First-principles data

r2SCAN meta-GGA gives RhSn2 (space group I4/mcm) a wavenumber of the lowest-lying optical phonon at the Brillouin zone centre (negative if imaginary) of 88.75 cm^-1.
DFT (PBEsol) gives Ca4Mg2SbAsBi2 (space group Cm) a wavenumber of the lowest-lying optical phonon at the Brillouin zone centre (negative if imaginary) of 46.57 cm^-1.
r2SCAN meta-GGA gives Ca2AgZn4Si3 (space group P-4m2) a (ρλ)_max (worst transport axis) of 51.1 ×10⁻¹⁶ Ω m².
r2SCAN meta-GGA gives Sr2Pd4Ga3Bi (space group P-4m2) a reflectance (λ = 450 nm) of 51 %, a reflectance (λ = 550 nm) of 66 %, a reflectance (λ = 633 nm) of 74 % and a reflectance (λ = 650 nm) of 74 %.
PBEsol+DMFT gives NiPtAu2 (space group P2/m) a long-time d-shell moment in the paramagnet (maximum over sites) of 0.753 μ_B and a largest instantaneous d-shell magnetic moment of 1.043 μ_B.
r2SCAN meta-GGA predicts that Mn8Ge (space group Fmmm) has a theoretical density of 6.40 g/cc, a formation energy with respect to competing phases of 28 meV per atom, a cohesion energy of 3.35 eV/atom and a density of states at the Fermi energy of 0.58 per eV per atom.
r2SCAN+rVV10 predicts that BaRuSi (space group Cmcm) has an energy per unit area required to peel a layer from the bulk of 26.5 meV/Å^2, a per-atom exfoliation energy of 80 meV per atom, an exfoliation energy from a more stable stacking of 29.0 meV/Å^2, a monolayer density of states at the Fermi level of 0.38 per eV per atom and a monolayer WF of 2.47 eV.
r2SCAN meta-GGA gives AgAuGa2S4 (space group I-4) (1 + 1 superlattice) a volume of 21 Å³/atom.
r2SCAN+U gives LuFe2O4 (space group P1) a volume of 12 Å³/atom. Experiment gives LuFe2O4 (R-3m) a volume of 12.34 Å³/atom (diffraction).
DFT (PBEsol) gives Ni incorporated on the Ru sublattice (Ni_Ru) (next to 1 Ag, 7 Al, 2 Co and 4 Ru) in Ru3CoAgAl5 (space group Cm) (1 in 9) a substitution energy of 0.5 eV.
DFT-LDA gives YScPd2 (space group P4/mmm) an electronic density of states near the Fermi level (within about 0.2 eV) of 0.687 states/eV per atom and an average electron speed at the Fermi level of 5.474 10⁵ m/s.
r2SCAN meta-GGA predicts that ZnSe (space group P63/mmc) has a ΔHf of -0.5 eV/atom. Experimentally, ZnSe (α, F-43m) has a formation enthalpy of -157.8 kJ/mol (298.15 K, second-law evaluation, uncertainty 13, torsion-effusion vapour pressure).
DD-RSH-CAM predicts that the H interstitial (H_i) in In2Si2O7 (space group C2/m) has a transition level (+/−) above Ev of 6.10 eV and a transition level (+/−) below Ec of 0.42 eV.
DFT (PBEsol) gives Ca3TeO6 (space group R-3) a wavenumber of the lowest-lying optical phonon at the Brillouin zone centre (negative if imaginary) of 138.2 cm^-1, a direction-averaged optical dielectric constant of 3.673, a n∞ (orientational average) of 1.917 and a birefringence n∥ − n⊥ relative to the optic axis of 0.003.
r2SCAN meta-GGA predicts that V5RhPd4 (space group P4/mmm) has a magnetic moment of 0.0 μ_B/atom.
SevenNet-0 (machine-learned potential) predicts that Ta2CrCo3 (space group R-3m) has a ΔHf of -0.2 eV/atom.
r2SCAN+U predicts that Mn2GaO4 (space group P4122) has a valence-band separation Ev1 − Ev2 within the VBM spin channel of 0.00 eV.
HSE06 hybrid DFT gives the (21-30) surface of WZ InP (InP termination above InP, from the bulk band edges) a surface ionisation energy of 5.5 eV. In experiments on InP (F-43m), the surface ionisation energy is 5.7 eV (photoemission threshold).
r2SCAN+rVV10 with HSE06 band edges predicts that the hexagonal K3Bi(10-10)/cubic Cs2ZrCl6(111) heterointerface has an Ev(K3Bi) - Ev(Cs2ZrCl6) of 4.43 eV and an Ec(K3Bi) - Ec(Cs2ZrCl6) of -0.324 eV.
r2SCAN with HSE06 band edges gives a vacancy on the O sublattice (V_O) in Hf3SnO8 (space group P2) (site 2e at 0.23 0.92 0.33, in the growth that favours it most) (remark: further charges may be stable) a ΔEf(q = +2) with the Fermi energy at the VBM of -3.64 eV, a ΔEf(q = +1) with the Fermi energy at the VBM of -0.82 eV and a ΔEf(q = 0) with the Fermi energy at the VBM of 1.91 eV.
r2SCAN meta-GGA gives Zr2Ni6Cu (space group C2/m) an incompressibility of 190 GPa.
HSE06 hybrid DFT predicts that EuS (space group Pm-3m) has a computed Eg^dir of 1.03 eV.
r2SCAN+rVV10 predicts that SrTeSe3 (space group Pnma) has an incompressibility of 50 GPa.
r2SCAN meta-GGA predicts that Sc2Ga2Sn (space group P4/mbm) has a volume of 20 Å³/atom.
r2SCAN meta-GGA predicts that amorphous Co79B11C10 (remark: a learned potential made the glass) has a density (d) of 8.377 g/cc, an average coordination number of 11.72, an average bond length of 2.391 Å and a formation energy E_f of 0.159 eV/atom.
r2SCAN+U gives TiSn2O4 (space group P42/mbc) a r2SCAN+U BTE phonon MFP at 50% thermal conductivity accumulation at 300 K of 37.6 nm, an average κL at 300 K without isotope scattering (r2SCAN+U, phonon BTE) of 4.35 W/m·K and a four-phonon contribution to the total scattering rate of heat-carrying phonons at 300 K (BTE, r2SCAN+U) of 10.0 %.
r2SCAN meta-GGA predicts that szaibelyite (Mg2[B2O4(OH)](OH)) has an electron effective mass for density of states calculations of 0.49 mₑ, a conduction-band effective DOS at 300 K of 8.5e+18 cm^-3, an E_CB2 − E_CB1 of 0.79 eV, a hole effective mass mh* of 15 mₑ, a mh* (DOS) of 16 mₑ and an effective density of states at the valence band edge at 300 K of 1.6e+21 cm^-3.
DFT (PBEsol) gives the (010) surface of SrLaIr2Ge4 (space group Amm2) (8.8 Å film) an E_surf of 1.2 J/m2.
r2SCAN + SOC predicts that HfMnCo4 (space group F-43m) has a local orbital moment on Hf for spin quantisation along the a axis of -0.025 μ_B, a local orbital moment on Mn for spin quantisation along the a axis of 0.009 μ_B and a local orbital moment on Co for spin quantisation along the a axis of 0.090 μ_B.
r2SCAN+U shifted to the HSE06 gap gives BiCrTaO6 (space group Cmm2) a static refractive index n(0) of 2.48, a high-frequency relative permittivity of 6.13, an index of refraction at 589 nm of 2.30, a long-wavelength birefringence of 0.242, a birefringence Δn at 589 nm of 0.147 and a direct optical absorption onset E_onset at 1 μm⁻¹ of 1.50 eV.
r2SCAN meta-GGA gives Y3Mg2Ag (space group P4/mmm) a real permittivity ε′ at 633 nm of -2.7 and an absorptive part ε2 of the complex permittivity for 633 nm light of 15.
r2SCAN meta-GGA predicts that the Te 3d core level of Ag2In2TeS3 (space group C2) (reference: NiTe2, in space group 164) has a BE relative to the VBM of 572.25 eV, a chemical shift of the core level of -0.37 eV, an initial-state core-level shift of -1.34 eV and a core-level shift due to final-state effects of 0.96 eV.